- KAgF4 (I4/mcm, 24 atoms per cell, diffraction): unit-cell volume (experimental) 395 Å³
- H2C6BrF3 (Pc, Z = 2, 120 K, diffraction): unit-cell volume (experimental) 314.8 Å³